* Ba2SiS4 (Ama2): DFT-PBEsol (remark: without LO-TO splitting) maximum zone-center phonon frequency (no LO-TO splitting) 514 1/cm
* Pt5MnTi4 (Pmmm): DFT-r2SCAN first-neighbor distance r(Ti–Pt) 2.75 Å, first-neighbor distance r(Mn–Pt) 2.76 Å
* AlPO4 (P4_2/m): DFT-r2SCAN volume per atom 15.8 Å3/atom [expt.: AlPO4 (P3121): volume = 12.89 Å³/atom (diffraction)]
* BaF2 (P63/mmc): DFT-r2SCAN formation enthalpy -4.09 eV per atom [expt.: BaF2 (Fm-3m): formation enthalpy = -1207.6 kJ/mol, or -4.172 eV/atom (298 K)]